half-Heusler TaPtGa by HSE06 with spin–orbit coupling → undoped conductivity over relaxation time (900 K) 0.0016 ×10¹⁸ per Ω m s
CsTlZnI4 (P21/m) by r2SCAN+rVV10 → nearest neighbours (Zn–I) 2.59 Å, nearest neighbours (Tl–I) 3.45 Å, nearest neighbours (Cs–I) 3.75 Å
Li3TaO4 (P2/c) by r2SCAN meta-GGA → static dielectric constant 17.4
Cs2TiF6 (Fm-3m) by r2SCAN meta-GGA → volume 20.5 Å³/atom; vs measured: Cs2TiF6 (P-3m1): volume 18.59 Å³/atom (295 K, diffraction)
Cs2LiLuCl6 (Fm-3m) by r2SCAN+rVV10 → rms displacement along one axis at 298 K (Cs) 0.144 Å, rms displacement along one axis at 298 K (Li) 0.177 Å, rms displacement along one axis at 298 K (Lu) 0.104 Å, rms displacement along one axis at 298 K (Cl) 0.142 Å
Th2OsInPb (P21/m) by r2SCAN meta-GGA → field gradient Vzz (In) -14.8 ×10²¹ V/m², field gradient's asymmetry (In) 0.01, quadrupole coupling size (In) 275 MHz, highest NQR line (In) 45.9 MHz, field gradient Vzz (Pb) -47.1 ×10²¹ V/m², field gradient's asymmetry (Pb) 0.88
PuPt2In7 (I4/mmm) by r2SCAN meta-GGA (remark: metallic, and in good metals electrons carry most of the heat) → bulk over shear modulus 2.29, longitudinal sound speed 3.41 km/s, transverse sound speed 1.79 km/s, mean sound speed 2.00 km/s, Debye temperature 208 K, minimum lattice thermal conductivity 0.47 W/(m K); vs measured: Debye temperature 174 K (from a fit between 7 and 13 K, from the heat capacity, on a single crystal)
Y4MgAl12 (Im-3m) by r2SCAN meta-GGA → absorption of a small sphere in water (400 to 700 nm) 11 μm²/μm³, absorption of a small sphere in water (700 to 1350 nm) 3.3 μm²/μm³
Mg4RhAg (P4/mmm), at 4.5 GPa by HISS+SOC → calculated band gap 0.00 eV
YTaO4 (Cmc21) by r2SCAN meta-GGA → formation energy -3.47 eV/atom; vs measured: YTaO4 (M' monoclinic, P2/c): formation enthalpy -2067 kJ/mol (powder, 298 K, oxide melt solution calorimetry with literature oxide enthalpies)
AgBi5Te8 (F-43m) by r2SCAN+rVV10 → highest phonon frequency 146 cm-1, highest longitudinal phonon frequency at gamma 144 cm-1, mean phonon frequency 79 cm-1, Debye temperature of the mean phonon frequency 152 K, widest phonon gap 8 cm-1, zero point energy 14.7 meV/atom
CsCoRhCl6 (C2) by HSE06 hybrid DFT → calculated band gap 3.47 eV
Ag3Ga2Al4 (P-1) by r2SCAN meta-GGA → volume 16.6 Å³/atom
a-Sb18Te82 (at.%) by r2SCAN+rVV10 → density 5.837 g/cm³, Young's modulus 19.260 GPa, mean coordination 2.500, mean bond length 2.886 Å
Sc2SbS (Pnma) by r2SCAN meta-GGA → bulk modulus 83 GPa
Hg2Sb3Br (C2/c) by r2SCAN+rVV10 → field gradient Vzz (Br) -8.67 ×10²¹ V/m², field gradient's asymmetry (Br) 0.20, quadrupole coupling size (Br) 64.7 MHz, highest NQR line (Br) 32.6 MHz
Tl2NiCrF6 (I4/mmm) by r2SCAN+U → sizes of spin moments (with spin-orbit coupling, Ni) 1.72 μB, sizes of spin moments (with spin-orbit coupling, Cr) 3.12 μB
orthorhombic Sb2Se3(100)/cubic AlAs(110) interface by r2SCAN+rVV10 with HSE06 band edges → valence offset (film less substrate) -0.43 eV, conduction offset (film less substrate) -1.07 eV
PdTiTe4 (P2/m) by r2SCAN+rVV10 → formation energy -0.51 eV/atom
NaCrV2O7 (C2) by HSE06 hybrid DFT → sizes of the largest moments within atomic spheres (Cr) 2.42 μB
LiAcVN3 (Cmcm) by r2SCAN shifted to the HSE06 gap → refractive index at long wavelengths 3.00, electronic permittivity 8.97, refractive index at 589 nm 3.38, birefringence at long wavelengths 0.427, birefringence at 589 nm 0.570, onset of direct absorption at 1 per μm 1.76 eV
In0.125Al0.4375Ga0.4375N/Al0.125Ga0.875N on Al0.625Ga0.375N(0001) by HSE06 with spin–orbit coupling (remark: this method failed a lab check: barrier for holes) → hole barrier from the first layer into the second -0.115 eV
CrSb2S6 (C2/m) by r2SCAN+rVV10 → volume 21.8 Å³/atom
ilmenite LiNbO3 by HSE06 hybrid DFT → calculated smallest direct gap 5.481 eV; vs measured: LiNbO3 (R3c): smallest direct gap 3.8 eV (single crystal, optical absorption)